According to r²SCAN+rVV10, Rb3VSe4 in I-43m, cubic has a theoretical band gap of 1.45 eV.
According to r2SCAN meta-GGA, 7M-calcium pyrotantalate has a theoretical band gap of 3.86 eV.
At the DD-r²SCANH level, chalcopyrite copper aluminum diselenide shows a theoretical band gap of 2.36 eV. Experiment gives it a band gap of 2.67 eV (chalcopyrite).
According to HSE06 hybrid DFT, LuBiV2O8 in I-4m2, tetragonal has a theoretical band gap of 3.92 eV.
According to HSE06 hybrid DFT, the (100) surface of GaAl4PSb4 in Imm2 (8.5 Å film) has a theoretical band gap of 1.46 eV.
At the r²SCAN+U+rVV10 level, K3Cu2NiBr9 in C2/m shows a theoretical band gap of 0.18 eV.
At the HSE06 hybrid DFT level, Tl3MnV2F9 in P-3m1, trigonal shows a theoretical band gap of 2.33 eV.
According to DFT (PBEsol), GeSe2O6 in P2_1/c, monoclinic has a theoretical band gap of 4.01 eV. Measurements on GeSe2O6 (P21/c) find a band gap of 5.27 eV (powder, optical diffuse reflectance).
According to HSE06 hybrid DFT, Sr4MnN4 in P-1 has a theoretical band gap of 0.66 eV.
According to HSE06 hybrid DFT, Ba2PbTe3 in P-3m1, trigonal (under biaxial strain of -1% in the (0001) plane) has a theoretical band gap of 2.38 eV.
According to r²SCAN+rVV10, C14H8N2 in C2/c, monoclinic has a theoretical band gap of 3.00 eV.
At the PBEsol+SOC level, VRh2Ga in I4/mmm, tetragonal shows a theoretical band gap of 0.00 eV.
At the HISS level, LaCeTiAlO6 in R3 (remark: doubtful) shows a theoretical band gap of 3.61 eV.
At the HSE06 hybrid DFT level, SrAgAsO4 in Cmcm, orthorhombic shows a theoretical band gap of 3.12 eV.
According to SCAN+rVV10, Bi2Te2S in C2/m has a theoretical band gap of 0.34 eV. As measured, Bi2Te2S (R-3m) has a band gap of 0.22 eV (polycrystal, from the Seebeck coefficient against temperature).
According to HSE06 hybrid DFT, TeSe2 in P-3m1, trigonal has a theoretical band gap of 0.33 eV.
According to HSE06 hybrid DFT, CrVO4-type indium phosphate has a theoretical band gap of 4.48 eV. Experiment gives it a band gap of 4.5 eV (orthorhombic).
According to HSE06 hybrid DFT, C14H10CoN6O4 in Cc, monoclinic has a theoretical band gap of 4.09 eV.
At the PBEsol+D3(BJ)-ATM level, Sr3Ta2TiO9 in P-3m1 (-0.8% uniaxial strain along [11-20]) shows a theoretical band gap of 0.00 eV.
According to G0W0 from r²SCAN, plus r²SCAN's shift by spin-orbit coupling, niobium pentabromide (NbBr5) in P-1, triclinic (based on the r²SCAN-rVV10 crystal structure) has a theoretical band gap of 2.86 eV. When NbBr5 (phase not stated) is measured, the band gap is 2.0 eV.
According to r2SCAN meta-GGA, Hf2SiN in P6_3/mmc, hexagonal has a theoretical band gap of 0.00 eV.
At the r²SCAN0 level, wolframite-type ScNbO4 in P2/c (+3% biaxial strain in the (001) plane) shows a theoretical band gap of 6.17 eV. In the lab, unstrained ScNbO4 (monoclinic wolframite-type, P2/c) shows a band gap of 4.8 eV (powder, UV-vis diffuse reflectance).
According to evGW0, LiInS2 in Pna21 (on the r2SCAN structure) has a theoretical band gap of 4.10 eV. Experimentally, it has a band gap of 3.56 eV (298 K).
At the DFT (PBEsol) level, the (001) facet of scheelite-type sodium perrhenate (film thickness 8.7 Å) shows a theoretical band gap of 3.50 eV.
According to HISS, titanium dioxide (TiO2) in Pna2_1, orthorhombic (+2% [010] uniaxial strain) has a theoretical band gap of 5.73 eV. As measured, unstrained TiO2 (phase not stated) has a band gap of 3.0 eV (298 K).
At the HSE06 hybrid DFT level, Mo16AgAu in C2/m, monoclinic (+0.8% [100] uniaxial strain) shows a theoretical band gap of 0.00 eV.
At the HSE06 hybrid DFT level, PtGaIrSiS2 in P2_1, monoclinic shows a theoretical band gap of 1.63 eV.
According to HSE06 hybrid DFT, the (100) facet of Hg3STe2 in Cmc2_1, orthorhombic (film thickness 20.0 Å) has a theoretical band gap of 0.77 eV.
According to HSE06 hybrid DFT, In(SeO4)F in C2/m, monoclinic has a theoretical band gap of 4.59 eV.
According to HSE06 hybrid DFT, MgHg4S5 in I-4m2, tetragonal has a theoretical band gap of 0.96 eV.
According to r²SCAN+rVV10, C7H9N3O in P2_1/c, monoclinic has a theoretical band gap of 2.98 eV.
According to r2SCAN meta-GGA, HfRu4Zn2Ge in P4/mmm has a theoretical band gap of 0.00 eV.